When HfN4Nb2Ta (P-6m2) is calculated with r²SCAN, the elastic constant C33 is 655.2 GPa, the elastic constant C44 is 176.7 GPa, the Poisson's ratio (Hill average) is 0.242, the longitudinal speed of sound in a polycrystal is 7.161 km/s, the transverse speed of sound in a polycrystal is 4.176 km/s and the elastic Debye temperature is 623.0 K.
We ran revPBE on ordered Mg0.5Zn0.5O (P3m1) (remark: without LO-TO splitting) and found that its highest zone-center phonon frequency is 510 cm-1.
When B2 CuSc (Pm-3m) is calculated with PBEsol, the density of states within about 0.2 eV of the Fermi level is 0.659 states/eV per atom, the Drude plasma energy (mean over directions) is 5.237 eV and the resistivity times mean free path, ρλ (mean over directions) is 9.564 10⁻¹⁶ Ω m².
We ran PET-OMat-S (machine-learned potential) on Cu3Pt (Pm-3m) (-1.2% [001] uniaxial strain) and found that its volume is 12.8 Å³/atom.
When D022 Al3Nb (+1% [110] uniaxial strain) is calculated with PET-MAD-S 1.6 (machine-learned potential), the energy relative to the unstrained cell is 1.388 meV/atom and the uniaxial stress, positive in tension is 2.735 GPa.
We ran PBEsol on antifluorite K2Se and found that its mean electron effective mass is 0.32 m_e.
When Li2Si2Sr (I4/mmm) is calculated with r²SCAN, the volume is 21.4 Å³/atom.
We ran r²SCAN on shandite-type Pd3S2Tl2 and found that its net magnetic moment is 0.00 μB/atom.
When Co5Ga3Ti3 (P3m1) is calculated with PBE, the volume is 13.1 Å³/atom.
We ran r²SCAN+rVV10 on Ca2Pb (Pnma) and found that its net magnetic moment is 0.00 μB/atom.
When a sheet of Sb2Te3 (R-3m) (3 layers) is calculated with PET-OMat-S+D3(BJ) (machine-learned potential), the cleavage energy is 0.39 J/m2.
When an isolated sheet of 1T'-MoTe2 (2-layer slab) is calculated with PBE+D3(BJ), the cleavage energy is 0.61 J/m2.
When BaBiTl2 (Fm-3m) (wavelength: 300, thickness: 10) is calculated with PBEsol, the least plasma energy over polarisations is 5.23 eV, the ratio of the second-greatest to the greatest of the three principal plasma energies is 1, the reflectance at 300 nm is 61 %, the plasmonic quality −ε1/ε2 at 300 nm is 0.92, the lightness L* is 83 and the redness a* is -3.
When BLiO4Si (I-4) is calculated with PET-OMAD-S (machine-learned potential), the volume is 9.5 Å³/atom. Experiment gives BLiO4Si (I-4) a volume of 9.29 Å³/atom (diffraction).
We ran a calculation of effective masses (r²SCAN on HSE06+D3's structure, without spin-orbit coupling) on GeI4MgSb2 (P3m1) and found that its hole mass in the lightest direction is 1.00 mₑ, its hole mass in the heaviest direction is 1.53 mₑ, its holes' distance to the next band at their edge is 0.67 eV, its electrons' least distance to the next band, among the states near their edge is 0.18 eV and its holes' least distance to the next band, among the states near their edge is 0.59 eV.
We ran the Bethe-Salpeter equation (on r²SCAN's bands) on B2H2O7P2 (C2) (gap: G0W0) and found that its binding energy of the lowest singlet exciton by the Bethe-Salpeter equation is 1.557 eV, its separation of the lowest singlet from the first that isn't dark is 0.000 meV and its height of the lowest singlet exciton above the lowest triplet is 302.4 meV.
We ran HSE06 on BeLiSb (P63mc) and found that its volume is 16.7 Å³/atom. Experimentally, it has a volume of 16.78 Å³/atom (diffraction).
We ran HSE06 on NOF3 (Cc) and found that its computed least direct gap is 7.71 eV.
We ran r²SCAN on AsClCuSc (P-3m1) and found that its static dielectric constant is 17.5.
We ran PBEsol against the same mixture on SrInGaO4 (Pnma) (compare: mixture) and found that its energy in PBEsol above the mixture of its competing phases is 9 meV per atom.
We ran PBEsol+D3 on zincblende SZn (F-43m) (biaxially strained by +2% in the (001) plane) and found that its computed smallest direct gap is 2.261 eV. Measurements on unstrained SZn (zincblende, F-43m) find a band gap of 3.66 eV (300 K).
When B2NiTi (Pnma) is calculated with PBE, the shear modulus is 160 GPa and the Young's modulus is 391 GPa.
We ran HSE06 on PtSe4TiTl2 (I4/mcm) and found that its computed least direct gap is 1.03 eV.
When LiAlH4 (C2221) is calculated with r²SCAN, the bulk modulus is 5 GPa.
We ran PET-OMAD-S (machine-learned potential) on rocksalt SSc and found that its volume is 17.0 Å³/atom. Experiment gives SSc (Fm-3m) a volume of 17.23 Å³/atom (diffraction).
We ran PBEsol on LaCuSnS3 (P21/m) and found that its density is 5.38 g/cm³ and its states at Fermi level is 0.01 per eV per atom.
When CuGaS2, doped with 10^20.5 cm⁻³ Cd, grown at 900 °C with anion share 1 and copper share 1 is calculated with VASP (PBEsol with hybrid band edges), the log10 of the holes per cm³ is 16.94, the log10 of the solubility per cm³ is 20.77 and the supersaturation is -0.0699 eV.
When a (0001)-oriented Sn2W surface (P6222) (10.0 Å thick) is calculated with HSE06, the computed band gap is 0.00 eV.
We ran PBEsol on TlI (Fm-3m) (remark: doubtful) and found that its mean Grüneisen parameter at 300 K is 1.932. Experiment gives TlI (orthorhombic, Cmcm) a Grüneisen parameter of 3.27 (macroscopic).
When CeNiGa2 (Cmmm) is calculated with BEEF-vdW (remark: the magnetic order is undecided), the net magnetic moment is 0.23 μB/atom.
We ran HSE06 on BaLu2O5Sr (P4/mmm) and found that its computed least direct gap is 4.04 eV, its density is 7.37 g/cm³ and its energy above competing phases is 88 meV/atom.
We ran HSE06+D3 on Ga2H4N2Te11 (P1) and found that its formation energy is -0.21 eV/atom.